Computed values

When cubic ScRh₂Ga in Fm-3m is calculated with r²SCAN, the V/N is 15 Å³/atom.
Measurements on GaAs (F-43m) find a volume of 22.59 Å³/atom (diffraction). When hexagonal gallium arsenide (GaAs) in P6₃/mmc is calculated with PET-OMAD-S (machine-learned potential), the V/N is 19 Å³/atom.
When tetragonal Ti₄NiAg in P4/mmm is calculated with r2SCAN+rVV10, the V/N is 16 Å³/atom.
We ran r²SCAN on Ti3Ta3Ge4 in Amm2 and found that its V/N is 16 Å³/atom.
When orthorhombic Pb₃CdTe₄ in Pmmm is calculated with GGA-PBEsol, the V/N is 32 Å³/atom.
We ran r²SCAN on tetragonal Er₂MoO₅ in P4₂/m and found that its V/N is 13 Å³/atom.
When monoclinic Cu₂CdSnSeTe₃ in Cm is calculated with HSE, the V/N is 29 Å³/atom.
When monoclinic InAs₂Se₆ in C2/c is calculated with r2SCAN+rVV10, the V/N is 31 Å³/atom.
We ran r²SCAN on cubic VFeRuGa in F-43m and found that its V/N is 13 Å³/atom.
When rhombohedral SrCaPt₃Zn in R3m (under 15 GPa pressure) is calculated with HSE, the V/N is 17 Å³/atom.
When tetragonal CrRh₄ in I4/mmm is calculated with r²SCAN, the V/N is 14 Å³/atom.
When rhombohedral LaYSbP in R3m is calculated with PET-OMAD-S (machine-learned potential), the V/N is 28 Å³/atom.